Simulation summary

DFT-r2SCAN run on IrTaO4 (I41md) finished: strongest Raman line = 835 cm-1, strongest Raman line percent of area = 55, strongest Raman line efficiency = 7200 ×10⁻⁹ per cm per sr, total Raman efficiency = 13000 ×10⁻⁹ per cm per sr, mean electronic permittivity = 7.79
DFT-r2SCAN run on half-Heusler TaRhSn finished: strongest Raman line = 162 cm-1, strongest Raman line percent of area = 95, strongest Raman line efficiency = 12000 ×10⁻⁹ per cm per sr, total Raman efficiency = 13000 ×10⁻⁹ per cm per sr, mean electronic permittivity = 18.32
DFT-r2SCAN run on InGa2F9 (P321) finished: strongest Raman line = 221 cm-1, strongest Raman line percent of area = 88, strongest Raman line efficiency = 52 ×10⁻⁹ per cm per sr, total Raman efficiency = 60 ×10⁻⁹ per cm per sr, mean electronic permittivity = 2.23
DFT-r2SCAN run on NaGe2N3 (Cmc2_1) finished: strongest Raman line = 269 cm-1, strongest Raman line percent of area = 32, strongest Raman line efficiency = 130 ×10⁻⁹ per cm per sr, total Raman efficiency = 390 ×10⁻⁹ per cm per sr, mean electronic permittivity = 4.67
r²SCAN+rVV10 and r²SCAN run on Sr2ZnSbAs (Cmc2_1) finished: strongest Raman line = 144 cm-1, strongest Raman line percent of area = 13, strongest Raman line efficiency = 550 ×10⁻⁹ per cm per sr, total Raman efficiency = 4300 ×10⁻⁹ per cm per sr, mean electronic permittivity = 9.07
DFT-r2SCAN run on MgB9N (R-3m) finished: strongest Raman line = 1210 cm-1, strongest Raman line percent of area = 48, strongest Raman line efficiency = 2400 ×10⁻⁹ per cm per sr, total Raman efficiency = 5100 ×10⁻⁹ per cm per sr, mean electronic permittivity = 6.92
DFT-r2SCAN run on P2Te2O9 (Cc) finished: strongest Raman line = 469 cm-1, strongest Raman line percent of area = 11, strongest Raman line efficiency = 90 ×10⁻⁹ per cm per sr, total Raman efficiency = 830 ×10⁻⁹ per cm per sr, mean electronic permittivity = 3.65
DFT-r2SCAN run on BaZn3ScGaO7 (P6_3mc) finished: strongest Raman line = 659 cm-1, strongest Raman line percent of area = 20, strongest Raman line efficiency = 36 ×10⁻⁹ per cm per sr, total Raman efficiency = 180 ×10⁻⁹ per cm per sr, mean electronic permittivity = 3.93
DFT-r2SCAN run on Sr2GeO4 (Fddd) finished: strongest Raman line = 746 cm-1, strongest Raman line percent of area = 38, strongest Raman line efficiency = 80 ×10⁻⁹ per cm per sr, total Raman efficiency = 210 ×10⁻⁹ per cm per sr, mean electronic permittivity = 3.05
DFT-r2SCAN run on monoclinic GaAlO3 finished: strongest Raman line = 801 cm-1, strongest Raman line percent of area = 41, strongest Raman line efficiency = 54 ×10⁻⁹ per cm per sr, total Raman efficiency = 130 ×10⁻⁹ per cm per sr, mean electronic permittivity = 3.34
DFT-r2SCAN run on Lu2(CN2)3 (R-3c) finished: strongest Raman line = 362 cm-1, strongest Raman line percent of area = 23, strongest Raman line efficiency = 240 ×10⁻⁹ per cm per sr, total Raman efficiency = 1000 ×10⁻⁹ per cm per sr, mean electronic permittivity = 3.63
DFT-r2SCAN run on Cd2SnGeP4 (I-4) finished: strongest Raman line = 302 cm-1, strongest Raman line percent of area = 52, strongest Raman line efficiency = 4700 ×10⁻⁹ per cm per sr, total Raman efficiency = 9100 ×10⁻⁹ per cm per sr, mean electronic permittivity = 10.78
DFT-r2SCAN run on Na3B3O4(OH)4 (Cc) finished: strongest Raman line = 3418 cm-1, strongest Raman line percent of area = 14, strongest Raman line efficiency = 21 ×10⁻⁹ per cm per sr, total Raman efficiency = 150 ×10⁻⁹ per cm per sr, mean electronic permittivity = 2.30
DFT-r2SCAN run on zinc blende BeSe finished: strongest Raman line = 496 cm-1, strongest Raman line percent of area = 100, strongest Raman line efficiency = 240 ×10⁻⁹ per cm per sr, total Raman efficiency = 240 ×10⁻⁹ per cm per sr, mean electronic permittivity = 5.57; vs experimental value: electronic permittivity 6.1
DFT-r2SCAN run on La3Y13O24 (C2) finished: strongest Raman line = 352 cm-1, strongest Raman line percent of area = 17, strongest Raman line efficiency = 44 ×10⁻⁹ per cm per sr, total Raman efficiency = 270 ×10⁻⁹ per cm per sr, mean electronic permittivity = 3.82
r²SCAN+rVV10 and r²SCAN run on MgCdTeSe (R3m) finished: strongest Raman line = 131 cm-1, strongest Raman line percent of area = 75, strongest Raman line efficiency = 350 ×10⁻⁹ per cm per sr, total Raman efficiency = 460 ×10⁻⁹ per cm per sr, mean electronic permittivity = 5.75
DFT-r2SCAN run on LaNb7O19 (P321) finished: strongest Raman line = 143 cm-1, strongest Raman line percent of area = 10, strongest Raman line efficiency = 270 ×10⁻⁹ per cm per sr, total Raman efficiency = 2800 ×10⁻⁹ per cm per sr, mean electronic permittivity = 5.85
DFT-r2SCAN run on reidite (ZrSiO4) (I4_1/a) finished: strongest Raman line = 402 cm-1, strongest Raman line percent of area = 27, strongest Raman line efficiency = 75 ×10⁻⁹ per cm per sr, total Raman efficiency = 280 ×10⁻⁹ per cm per sr, mean electronic permittivity = 4.23; vs experimental value: ZrSiO4 (zircon, I41/amd): electronic permittivity 3.84 (at optical frequencies, approximate)
r²SCAN+rVV10 and r²SCAN run on La3InS6 (Cmc2_1) finished: strongest Raman line = 313 cm-1, strongest Raman line percent of area = 11, strongest Raman line efficiency = 280 ×10⁻⁹ per cm per sr, total Raman efficiency = 2500 ×10⁻⁹ per cm per sr, mean electronic permittivity = 5.83
DFT-r2SCAN run on Ag4CdSi2S7 (Cc) finished: strongest Raman line = 359 cm-1, strongest Raman line percent of area = 15, strongest Raman line efficiency = 430 ×10⁻⁹ per cm per sr, total Raman efficiency = 2900 ×10⁻⁹ per cm per sr, mean electronic permittivity = 5.95
DFT-r2SCAN run on WMo3 (Fm-3m) finished: strongest Raman line = 230 cm-1
DFT-r2SCAN run on Zr2TiSnO8 (P2) finished: strongest Raman line = 401 cm-1, strongest Raman line percent of area = 17, strongest Raman line efficiency = 210 ×10⁻⁹ per cm per sr, total Raman efficiency = 1200 ×10⁻⁹ per cm per sr, mean electronic permittivity = 4.93
DFT-r2SCAN run on metanatrolite (Na2Al2Si3O10) (C2) finished: strongest Raman line = 478 cm-1, strongest Raman line percent of area = 14, strongest Raman line efficiency = 11 ×10⁻⁹ per cm per sr, total Raman efficiency = 78 ×10⁻⁹ per cm per sr, mean electronic permittivity = 2.39
DFT-r2SCAN run on MgTa2O6 (Pmn2_1) finished: strongest Raman line = 169 cm-1, strongest Raman line percent of area = 16, strongest Raman line efficiency = 170 ×10⁻⁹ per cm per sr, total Raman efficiency = 1100 ×10⁻⁹ per cm per sr, mean electronic permittivity = 4.83
DFT-r2SCAN run on P2Se2O9 (Cc) finished: strongest Raman line = 77 cm-1, strongest Raman line percent of area = 8, strongest Raman line efficiency = 170 ×10⁻⁹ per cm per sr, total Raman efficiency = 2100 ×10⁻⁹ per cm per sr, mean electronic permittivity = 3.97
DFT-r2SCAN run on ZrW2O8 (P2_13) finished: strongest Raman line = 794 cm-1, strongest Raman line percent of area = 20, strongest Raman line efficiency = 190 ×10⁻⁹ per cm per sr, total Raman efficiency = 950 ×10⁻⁹ per cm per sr, mean electronic permittivity = 3.38
DFT-r2SCAN run on tetragonal BaWO4 finished: strongest Raman line = 938 cm-1, strongest Raman line percent of area = 34, strongest Raman line efficiency = 200 ×10⁻⁹ per cm per sr, total Raman efficiency = 570 ×10⁻⁹ per cm per sr, mean electronic permittivity = 3.27
r²SCAN+rVV10 and r²SCAN run on Tl3NbSe4 (I-43m) finished: strongest Raman line = 92 cm-1, strongest Raman line percent of area = 81, strongest Raman line efficiency = 14000 ×10⁻⁹ per cm per sr, total Raman efficiency = 18000 ×10⁻⁹ per cm per sr, mean electronic permittivity = 7.67
r²SCAN+U and r²SCAN run on 2H-BaNiO3 finished: strongest Raman line = 642 cm-1, strongest Raman line percent of area = 53, strongest Raman line efficiency = 1700 ×10⁻⁹ per cm per sr, total Raman efficiency = 3200 ×10⁻⁹ per cm per sr, mean electronic permittivity = 5.50
DFT-r2SCAN run on CuInSiS4 (I-4) finished: strongest Raman line = 295 cm-1, strongest Raman line percent of area = 59, strongest Raman line efficiency = 4700 ×10⁻⁹ per cm per sr, total Raman efficiency = 8000 ×10⁻⁹ per cm per sr, mean electronic permittivity = 6.22
r²SCAN+rVV10 and r²SCAN run on chalcopyrite MgSnSb2 finished: strongest Raman line = 129 cm-1, strongest Raman line percent of area = 24, strongest Raman line efficiency = 8600 ×10⁻⁹ per cm per sr, total Raman efficiency = 36000 ×10⁻⁹ per cm per sr, mean electronic permittivity = 11.88
r²SCAN+rVV10 and r²SCAN run on BaBi2O4 (C2/m) finished: strongest Raman line = 141 cm-1, strongest Raman line percent of area = 27, strongest Raman line efficiency = 610 ×10⁻⁹ per cm per sr, total Raman efficiency = 2300 ×10⁻⁹ per cm per sr, mean electronic permittivity = 4.69